Simulation summary

crystal  space group  case  functional  remark  result  lab value
TiSi2  P21/m, monoclinic  -  PBEsol  -  computed band gap E_g 0.00 eV  TiSi2 (Fddd): band gap 0 eV (a metal, no gap)
Mg4Pt3  R-3m, rhombohedral  -  r²SCAN  -  interband contribution to ε_2 at 0.5 eV 49; interband contribution to ε_2 at 0.75 eV 52; interband contribution to ε_2 at 1 eV 48; interband contribution to ε_2 at 1.25 eV 39; interband contribution to ε_2 at 1.5 eV 23; interband contribution to ε_2 at 2 eV 17  -
TlGdW2O8  P-3m1, trigonal  -  HSE06  -  computed minimum direct energy gap 5.73 eV; computed band gap including spin-orbit coupling 5.59 eV  -
CoCrI6  C2/c, monoclinic  -  r²SCAN+U+rVV10  -  electric field gradient V_zz at Co 8.36 ×10²¹ V/m²; EFG asymmetry parameter η at the Co site 0.06; Co quadrupolar coupling magnitude 84.9 MHz; position of the highest-frequency peak in the cobalt NQR spectrum 18.2 MHz; electric field gradient V_zz at Cr 0.15 ×10²¹ V/m²; EFG asymmetry parameter η at the Cr site 0.50  -
CaSrGaSi  Amm2  -  r²SCAN  doubtful  Fermi-surface average of v_F 4.075 10⁵ m/s  -
monoclinic ZrO2  P21/c, monoclinic  Sc-Ti pair (ScZr–TiZr)  HSE06  the host may rearrange around Sc_Zr–Ti_Zr(+1); the host may rearrange around Sc_Zr–Ti_Zr(+2)  ε(+2/+1) − E_v 0.32 eV; E_c − ε(+2/+1) 4.89 eV  -
K2CaTe2  Ibam, orthorhombic  -  PBEsol  -  aggregate shear-wave velocity V_S 1.335 km/s; θ_D from the mean sound velocity 128.7 K  -
Li2Pd(IO3)6  P3  -  r²SCAN  -  formation enthalpy -0.55 eV per atom  -
RaO  Fm-3m, cubic  -  HSE06  -  computed band gap E_g 3.12 eV  -
stannite Cu2HgGeS4  -  +2% (100) biaxial strain  r²SCAN  -  computed lowest direct band-gap energy E_dir 0.253 eV  unstrained Cu2HgGeS4 (high-temperature orthorhombic, Pmn21): band gap 1.6 eV
ScNbMn4  R3m, rhombohedral  -  r²SCAN  -  Nb quadrupolar coupling magnitude 18.9 MHz; position of the highest-frequency peak in the niobium NQR spectrum 3.14 MHz  -
cubic ZnSe(100)/cubic AlAs(100) stack, fit 2  -  -  r²SCAN+rVV10  -  smallest atom-to-atom distance between the two slabs 2.39 Å  -